Measured properties

Co2CrAl (L2_1, Fm-3m, 16 atoms per cell, polycrystal, annealed 1100 K, 5 d) | lab-measured | unit cell volume 189.1 Å³
MoSi2 (β, CrSi2 type, P6222, Z = 3) | lab-measured | unit cell volume 119.8 Å³
Yb8In3 (R-3c, hexagonal axes, Z = 12, diffraction) | lab-measured | unit cell volume 4282 Å³
CuCl (F-43m, Z = 4, diffraction) | lab-measured | unit cell volume 159.2 Å³
C14H12CoN2O10 (P-1, 39 atoms per cell, 293 K, diffraction) | lab-measured | unit cell volume 381.1 Å³
As4S3 (Pnma, Z = 4, diffraction) | lab-measured | unit cell volume 730.2 Å³
NdMg2Ni9 (R-3m, hexagonal axes, Z = 3) | lab-measured | unit cell volume 494.9 Å³
BiCrTeO6 (alloy, P-31c, 18 atoms per cell, powder X-ray diffraction) | lab-measured | unit cell volume 228.9 Å³
K2GaP2 (P21/c, 40 atoms per cell, diffraction) | lab-measured | unit cell volume 1166 Å³
MnS (β (red), zinc blende, F-43m, 8 atoms per cell) | lab-measured | unit cell volume 176.6 Å³
FePH5C3N4O3F6 (P-1, Z = 2, 173 K, diffraction) | lab-measured | unit cell volume 577.4 Å³
Er4Mo4O11 (Pbam, 76 atoms per cell, 293 K, diffraction) | lab-measured | unit cell volume 944.7 Å³